When AgIn5Te8 (P-42m) is measured, the formation enthalpy is -507.1 kJ/mol (powder, 298 K, solid-state EMF at 420-489 K).
Q: What does r2SCAN+rVV10 give for AgIn5Te8 (P-42m)?
A: The formation energy relative to the convex hull is 0.0 meV/atom, the crystal binding energy relative to isolated atoms is 3.00 eV atom⁻¹, the density is 5.78 g/cm^3 and the formation energy per atom including spin-orbit coupling is -0.393 eV atom⁻¹.

Q: What does r2SCAN + spin-orbit coupling give for electrons in Mg2ZnP2 (P3m1)?
A: The S (300 K, doping 1e+18 cm⁻³) is -492 uV/K, the S (300 K, doping 1e+19 cm⁻³) is -296 uV/K, the S (300 K, doping 1e+20 cm⁻³) is -123 uV/K and the S (300 K, doping 1e+21 cm⁻³) is -44 uV/K.

Q: What does r2SCAN+rVV10 give for non-crystalline C60Si31H9 (density 2.423 g/cm³) (remark: a learned potential made the glass; this method failed its lab check; its conductivities tend to be low)?
A: The Allen–Feldman κ at 100 K is 0.416 W/(m K), the Allen–Feldman κ at 150 K is 0.645 W/(m K), the Allen–Feldman κ at 200 K is 0.811 W/(m K), the Allen–Feldman κ at 250 K is 0.927 W/(m K), the Allen–Feldman κ at 400 K is 1.11 W/(m K) and the Allen–Feldman κ at 500 K is 1.17 W/(m K).

Task: estimate the r2SCAN+rVV10 result for Fr3TlCl4 (P2/c).
Answer: principal component of the electric field gradient at the thallium site -1.48 ×10²¹ V/m² and thallium electric field gradient (EFG) asymmetry parameter 0.86

Q: What does r2SCAN + spin-orbit coupling give for Ba6Te5Se (C2/m)?
A: The undoped conductivity σ divided by scattering time τ at 900 K is 0.00020 ×10¹⁸ per Ω m s.

Q: What does r2SCAN meta-GGA give for LiNi2Si (Fm-3m)?
A: The Ni 3d PDOS per atom integrated over occupied states is 9.0, the centre of gravity of the occupied Ni 3d states with respect to the Fermi energy is -2.33 eV, the Si 3p PDOS per atom integrated over occupied states is 3.4 and the centre of gravity of the occupied Si 3p states with respect to the Fermi energy is -4.42 eV.

Task: estimate the r2SCAN meta-GGA result for In5N3As2 (I4/mmm) (at 6 GPa).
Answer: ΔV/V0 -6.170 %

Q: What does r2SCAN meta-GGA give for CsRbGeCl4 (I4mm)?
A: The ΔEf is -1.70 eV atom⁻¹.

Q: What does r2SCAN meta-GGA give for a (100)-oriented surface of Sc2Rh5ZnB2 (P4/mbm) (terminated by Rh over B)?
A: The work function is 4.31 eV.

Q: What does r2SCAN meta-GGA give for a (100)-oriented surface of Ba9In4 (I4/m)?
A: The r2SCAN energy change on adsorption of NH3 without dissociation is -0.61 eV.

Q: What does r2SCAN+rVV10 give for a (101)-oriented surface of TlAgTe (Pnma) (terminated by Tl over Tl and Te, from the bulk band edges)?
A: The surface EA is 3.39 eV.

Q: What does r2SCAN meta-GGA give for MgZnMo2N4 (R3m)?
A: The modulus of rigidity (G) is 120 GPa and the Young's modulus E is 312 GPa.

Q: What does r2SCAN meta-GGA give for Mn2Fe3B2 (I4_1/amd)?
A: The modulus of rigidity (G) is 114 GPa and the Young's modulus E is 285 GPa.

Q: What does DFT (PBEsol) give for the neutral point defect V(Te) (site 3 of 3) in Hg4ZnSe2Te3 (Cm) (vs. pure elements, 30 atoms/cell)?
A: The energy of formation is 1.59 eV.

Q: What does r2SCAN meta-GGA give for Mg2VN3 (Cmc2_1)?
A: The Frohlich constant for electrons is 1.37, the stabilisation energy of the electron polaron is 127 meV, the electron polaron effective mass is 1.8 m_0, the hole Fröhlich parameter αh is 1.71, the hole-polaron binding energy Eb is 159 meV and the polaronic hole mass is 3.0 m_0.

Task: estimate the r2SCAN+rVV10 result for Na2PuSn3Se6 (C2/m).
Answer: magnitude of ms(Pu) with SOC 4.20 μB

Task: estimate the r2SCAN meta-GGA result for stannite copper zinc silicon selenide.
Answer: ΔE(VB1–VB2) 0.00 eV

Q: What does r2SCAN meta-GGA give for a random alloy of Hf0.75V0.25O2 (P2_1/c)?
A: The average volume per atom is 11.2 Å^3/atom.

Task: estimate the HSE06 + spin-orbit coupling result for electrons in GaTeCl (Pnnm).
Answer: S (900 K, doping 1e+18 cm⁻³) -709 uV/K, S (900 K, doping 1e+19 cm⁻³) -511 uV/K, S (900 K, doping 1e+20 cm⁻³) -314 uV/K and S (900 K, doping 1e+21 cm⁻³) -135 uV/K

Task: estimate the r2SCAN meta-GGA result for CaMg5Ta2O2N6 (Imm2).
Answer: ΔEf -1.66 eV atom⁻¹

Task: estimate the PET-OMAD-S (machine-learned potential) result for Cd2STe (Pmn2_1) (at 1.5 GPa).
Answer: average volume per atom 28.2 Å^3/atom

Q: What does r2SCAN meta-GGA give for Sr2NiAgP2 (P-6m2)?
A: The unscreened Drude ħω_p is 3.39 eV, the smallest principal Drude plasma energy ħω_p is 0.36 eV, the lowest volume plasmon energy Ep is 13.36 eV, the onset of interband transitions is 0.33 eV, the solar-weighted absorptance of an optically thick sample is 60 % and the light transmittance τv of a 10 nm layer is 47 %.

Q: What does r2SCAN meta-GGA give for Y2RhPd3Ge4 (P-4m2)?
A: The average volume per atom is 18.0 Å^3/atom.

Q: What does DFT (PBEsol) give for the neutral point defect V(Sn) in ScZnSn (Pnma) (vs. pure elements, 24 atoms/cell)?
A: The energy of formation is 1.49 eV.

Task: estimate the r2SCAN+DMFT at 600 K with J = 1.3 eV and a fixed double counting, paramagnetic, with an assumed rate for phonons result for FeCo4 (I4/m) (j: 1.3, double counting: fixed, bands: r2scan, kelvin: 600).
Answer: paramagnetic ρ_DMFT(600 K) 81 micro-ohm cm and paramagnetic DMFT Seebeck coefficient at 600 K 5.3 uV/K

Task: estimate the r2SCAN+U result for Cu6MgOF11 (P1).
Answer: magnetisation μ0M 0.15 T

Q: What does r2SCAN meta-GGA give for La9In3O2 (P-3m1)?
A: The magnetic moment per atom is 0.00 μ_B/atom.

Q: What does BEEF-vdW give for BeZn3Te4 (P-43m)?
A: The ΔEf is -0.43 eV atom⁻¹.

Task: estimate the r2SCAN shifted to the HSE06 gap result for La2SbS5Br (Pnma).
Answer: index of refraction along a at a wavelength of 589 nm 2.77, refractive index at 589 nm for light polarized along b 4.59 and refractive index along the c axis at 589 nm 2.72

Task: estimate the r2SCAN meta-GGA result for Mn2TiS4 (Cm).
Answer: C44 30.6 GPa, C55 31.3 GPa, C66 25.9 GPa, C15 4.2 GPa, C25 -0.7 GPa and C35 -2.3 GPa

Task: estimate the r2SCAN + spin-orbit coupling result for MnPdTe3 (Pm).
Answer: magnetocrystalline anisotropy coefficient 1.34 MJ/m³, μ₀H_a 11 T, magnetic hardness parameter √(K/(μ₀M_s²)) 4.22, upper limit of the energy product 19 kJ/m³ and μ₀M_spin 0.31 T

Q: What does r2SCAN+rVV10 give for the (001) surface of Bi2Mg9Te6 (C2)?
A: The valence band maximum below the vacuum level is 5.19 eV.